compound, source, unit cell volume [Å³]
"Cu3Au (simple cubic, cP4, Pm-3m, 4 atoms per cell)", lab-measured, 52.69
"KUO3 (perovskite, Pm-3m, Z = 1)", lab-measured, 78.95
"Ti2O3 (corundum type, R-3c, hexagonal axes, Z = 6, 621 K)", lab-measured, 315.8
"Zr4Ni2H9 (P-1, 30 atoms per cell, 298 K, diffraction)", lab-measured, 263.6
"Li2TiF6 (P42/mnm, 18 atoms per cell, diffraction)", lab-measured, 191.5
"La3InNiS7 (P63, Z = 2, 173 K, diffraction)", lab-measured, 560.2
"ScH10N3O14 (P-1, Z = 2, 173 K, diffraction)", lab-measured, 569.3
"YbI2 (P-3m1, 3 atoms per cell)", lab-measured, 122.4
"LiTaO3 (R3c, hexagonal axes, Z = 6, synchrotron powder X-ray diffraction)", lab-measured, 316.5
"Fe0.5Mn1.5Nb (alloy, C14, P63/mmc, 12 atoms per cell, powder, nominal composition, other phases present, XRD Rietveld)", lab-measured, 164.3
"Cs2KSiF7 (K3SiF7 type, P4/mbm, 22 atoms per cell)", lab-measured, 393.3
"Pd5CdAs (P4/mmm, Z = 1, powder XRD)", lab-measured, 110.4
"Lu2Cl2C (3R, R-3m, hexagonal axes, 15 atoms per cell)", lab-measured, 305.1
"BaMo6S8 (rhombohedral, R-3, 45 atoms per cell, hexagonal axes)", lab-measured, 878.2
"H4SO5 (P21/c, 40 atoms per cell, 160 K, diffraction)", lab-measured, 385.3
"MoS2 (hexagonal P63/mmc, P63/mmc, 6 atoms per cell)", lab-measured, 106.5
"Ca3B2O6 (R-3c, hexagonal axes, 66 atoms per cell, diffraction)", lab-measured, 765.6
"Mn3Al2(SiO4)3 (Ia-3d, 160 atoms per cell, 291.9 K, X-ray powder diffraction at 18.7 °C)", lab-measured, 1569
"Ti (α, hcp, P63/mmc, 2 atoms per cell)", lab-measured, 35.31
"RbLaW2O8 (C2/m, 48 atoms per cell, diffraction)", lab-measured, 704.7
"CuH6C6S2O2 (P21/c, 68 atoms per cell, 100 K, diffraction)", lab-measured, 812.7
"EuSnF7 (P21, 18 atoms per cell, 293 K, diffraction)", lab-measured, 271.4
"RbGdS2 (R-3m, hexagonal axes, Z = 3, 293 K, diffraction)", lab-measured, 332.6
"V2NiH12C4N8O8 (R-3, hexagonal axes, 315 atoms per cell, 296 K, diffraction)", lab-measured, 3197